## BiSI (space group P3m1)
r2SCAN+rVV10 results
formation energy per atom: -0.46 eV per atom
lab value: BiSI (Pnma): formation enthalpy = -121.2 kJ/mol (powder, 298 K, EMF with an ionic-liquid electrolyte)

## SbF3 (space group Pmmn)
HSE06+D3 results
formation energy per atom: -2.31 eV per atom
lab value: SbF3 (orthorhombic, Ama2): formation enthalpy = -915.5 kJ/mol (298 K)

## HfCs2Te3 (space group Ima2)
DFT (PBE) results
formation energy per atom: -1.02 eV per atom

## AlCoY2O6 (space group P2_1/c)
DFT (PBE) results
formation energy per atom: -2.79 eV per atom

## NaWO3 (space group Im-3)
r2SCAN meta-GGA results
formation energy per atom: -2.29 eV per atom

## MgBa3S3Cl2 (space group P6_3/mcm)
r2SCAN+rVV10 results
formation energy per atom: -2.45 eV per atom

## VCl2 (space group Pnnm)
r2SCAN+rVV10 results
formation energy per atom: -1.73 eV per atom
lab value: VCl2 (CdI2 type, P-3m1): formation enthalpy = -110 kcal/mol (298 K)

## Ga2BaGeS6 (space group P1)
r2SCAN meta-GGA results
formation energy per atom: -1.11 eV per atom

## SnAs2S (space group Pmn2_1)
r2SCAN+rVV10 results
formation energy per atom: -0.25 eV per atom

## InNbZr2 (space group P4/mmm)
r2SCAN+rVV10 results
formation energy per atom: -0.20 eV per atom

## BePO2N (space group Cc)
r2SCAN meta-GGA results
formation energy per atom: -2.08 eV per atom

## Rb4SnSi2Te6 (space group C2)
r2SCAN meta-GGA results
formation energy per atom: -0.77 eV per atom